- DyCo2Si2 (I4/mmm, 10 atoms per cell, diffraction): unit cell volume (experimental) 147.1 Å³
- CoTe2 (CdI2 type (C6), P-3m1, Z = 1): unit cell volume (experimental) 67.3 Å³
- MnF2 (rutile, P42/mnm, Z = 2): unit cell volume (experimental) 78.6 Å³
- Tl2Cu3Se6O18 (P-1, 29 atoms per cell, diffraction): unit cell volume (experimental) 411.5 Å³
- HC2I (Pba2, Z = 12, 223 K, diffraction): unit cell volume (experimental) 885 Å³
- RbCl (Fm-3m, Z = 4): unit cell volume (experimental) 287.5 Å³
- La4Au2O9 (Pbcn, 60 atoms per cell, diffraction): unit cell volume (experimental) 927.5 Å³
- C5H6O2N2 (Ibam, 120 atoms per cell, 100 K, diffraction): unit cell volume (experimental) 1083 Å³
- C10H7N2O2 (P-1, Z = 2, 173 K, diffraction): unit cell volume (experimental) 427.2 Å³
- (TaSe4)3I (P4/mnc, 64 atoms per cell): unit cell volume (experimental) 1713 Å³
- GdZnAsO (P4/nmm, Z = 2, powder): unit cell volume (experimental) 140.6 Å³
- NiIn2S4 (spinel, Fd-3m, Z = 8, 298 K): unit cell volume (experimental) 1158 Å³
- LaTiO3 (orthorhombic GdFeO3-type perovskite, Pnma, Z = 4, 298 K, Pnma setting, diffraction): unit cell volume (experimental) 249.7 Å³
- ScRe2 (MgZn2 type, P63/mmc, Z = 4): unit cell volume (experimental) 206.6 Å³
- TbIO (P4/nmm, Z = 2): unit cell volume (experimental) 143.1 Å³
- H2C3S2 (P21/c, 28 atoms per cell, 98 K, diffraction): unit cell volume (experimental) 387.7 Å³
- Ba2CaWO6 (I4/m, 20 atoms per cell, diffraction): unit cell volume (experimental) 296.2 Å³
- CuCl (nantokite, F-43m, Z = 4): unit cell volume (experimental) 158.9 Å³
- EuSi2Au2 (I4/mmm, 10 atoms per cell, diffraction): unit cell volume (experimental) 191.5 Å³
- Ba2CoUO6 (Fm-3m, Z = 4, experimental value quoted from Galasso): unit cell volume (experimental) 587.2 Å³
- ErNi7B3 (I41/amd, 88 atoms per cell, diffraction): unit cell volume (experimental) 913.6 Å³
- Ir (fcc, Fm-3m, 4 atoms per cell, synthetic): unit cell volume (experimental) 56.58 Å³
- PrMn4Al8 (CeMn4Al8 type, I4/mmm, 26 atoms per cell): unit cell volume (experimental) 413.1 Å³
- W (β, cubic, Pm-3n, 8 atoms per cell, possibly oxygen-stabilised): unit cell volume (experimental) 127.7 Å³